Calculated properties

| Compound | Symmetry | experimental value | Theory | DFT+Gutzwiller mass renormalization | Electronic specific heat coefficient per formula unit (Gutzwiller approximation) [mJ/(mol K²)] | Gutzwiller rms local moment √⟨m_z²⟩ at the most magnetic site [μB] |
|---|---|---|---|---|---|---|
| cubic SrMoO3 | Pm-3m | SrMoO3 (Imma): Sommerfeld coefficient = 7.9 mJ/(mol K²) (roughly, from the heat capacity, on single crystals) | PBEsol+Gutzwiller | 1.07 | 5.4 | 1.62 |